First-principles data

CrTa2O6 in P-1 by r²SCAN+U => magnitude of the Cr spin magnetic moment with spin-orbit coupling 3.04 Bohr magnetons
ZrTi2Nb in Pmma by r²SCAN => zirconium 4d density of states at the Fermi energy per eV per zirconium atom 0.78, titanium 3d density of states at the Fermi energy per eV per titanium atom 0.87, niobium 4d density of states at the Fermi energy per eV per niobium atom 0.70
YCu2Ge2 in I4/mmm, (101)-oriented surface, top layer Y, then Cu by r²SCAN => work function 2.54 eV
Fr2AgFeF6 in Fm-3m by r²SCAN+U shifted to the HSE06 gap => direct absorption edge (α = 10 μm⁻¹) 5.09 eV, direct optical absorption coefficient α at λ = 589 nm 0.00 per μm, ideal solar cell efficiency for a 0.5 μm thick absorber with direct absorption only 0.0 %
AgMgPO4 in Cmcm by r²SCAN => E_f -2.19 eV/atom
Mg2OSe in Pmmn by r²SCAN (remark: without LO-TO splitting) => highest Γ-point phonon frequency 553 cm⁻¹
FePS in P21/c, Br_{S} defect, in the growth environment that most promotes this defect by r²SCAN with HSE06 band edges => charge-state +1 formation energy (EF at the VB maximum) 2.03 eV, charge-state 0 formation energy (EF at the VB maximum) 2.80 eV, charge-state -1 formation energy (EF at the VB maximum) 4.11 eV
Mg14MnSb in P-6m2 by r²SCAN => computed electronic band gap 0.00 eV
Sc2CO in R-3m by r²SCAN => E_f -2.13 eV/atom
Te2SO7 in Pmn21, spin polarization neglected by r²SCAN+rVV10 => crystal density 4.65 g/cm^3, cohesive energy 4.07 eV/atom; vs measured: Te2SO7 (Pmn21): density = 4.61 g/cm³ (calculated from X-ray cell)
2H-molybdenum ditelluride in P63/mmc by r²SCAN+rVV10 shifted to the HSE06 gap => ordinary-ray index of refraction at a wavelength of 589 nm 5.35, n (E ∥ c, λ = 589 nm) 4.13; vs measured: refractive index = 4.84 (2H, at 1550 nm, in the basal plane, spectroscopic ellipsometry), refractive index = 3.3 (2H, at 1550 nm, along c, spectroscopic ellipsometry)
Cs2BaNpF8 in I-4m2 by r²SCAN+U => magnetic moment on the neptunium atom 2.66 Bohr magnetons